At the r2SCAN meta-GGA level, a Re dopant on a Cu site (site 1 of 2) in kesterite CZGS (No. 82) (on 1 of 10 sublattice sites) shows a cell parameter a of 5.328 Å, a lattice parameter c of 10.65 Å, a ⟨dNN⟩ (dopant site, 4-fold coordination) of 2.247 Å and a relative variation of the volume per atom of 1.977 %.
According to r2SCAN meta-GGA, Cd substituting for Ti (3-fold site) in Ti4AlN3 (P63/mmc) (3.12% Cd) has a cell parameter a of 2.984 Å, a lattice parameter c of 23.55 Å, a ⟨dNN⟩ (dopant site, 3-fold coordination) of 2.511 Å and a relative variation of the volume per atom of 0.865 %.
According to r2SCAN meta-GGA, Cr₃Co (No. 223) has a cell parameter a of 4.459 Å, a ρ_calc of 8.049 g cm⁻³, a mean nearest-neighbour distance of 2.295 Å and a Co–neighbour distance averaged over the 12 closest atoms of 2.493 Å.
At the r2SCAN meta-GGA level, Cd₂Hg₄STe₅ (No. 156) (uniaxial strain ε = +0.5% along [11̄00]) shows a cell parameter a of 4.587 Å, a lattice parameter c of 22.34 Å, a ρ_calc of 6.949 g cm⁻³, a mean nearest-neighbour distance of 2.768 Å, a minimum distance from S to its nearest neighbors of 2.538 Å and a maximum distance from S to its first-shell neighbors of 2.726 Å.
At the DFT (PBE) level, yttrium nickel borocarbide (YNi₂B₂C) (No. 139) shows a cell parameter a of 3.541 Å and a lattice parameter c of 10.426 Å. When it is measured, a = 3.526 Å (diffraction).
According to r2SCAN meta-GGA, Hf₅TiS₆ (No. 189) ((0001) biaxial strain, ε = +1%) has a cell parameter a of 5.911 Å, a lattice parameter c of 6.750 Å, a ρ_calc of 9.208 g cm⁻³, a mean nearest-neighbour distance of 2.579 Å, a minimum distance from S to its nearest neighbors of 2.563 Å and a maximum distance from S to its first-shell neighbors of 2.617 Å.
According to r2SCAN meta-GGA, Al₂B₃N₅ (No. 44) (at a pressure of 6 GPa) has a cell parameter a of 2.739 Å, a lattice constant b of 13.63 Å, a lattice parameter c of 3.978 Å, a ρ_calc of 3.498 g cm⁻³, a mean nearest-neighbour distance of 1.629 Å and a minimum distance from N to its nearest neighbors of 1.570 Å.
According to r²SCAN+D3(BJ), VPt₂S₂Se₄ (No. 164) (ferromagnetic (0001) planes stacked antiferromagnetically) has a cell parameter a of 3.627 Å, a lattice parameter c of 15.73 Å, a ρ_calc of 7.606 g cm⁻³ and a mean nearest-neighbour distance of 2.475 Å.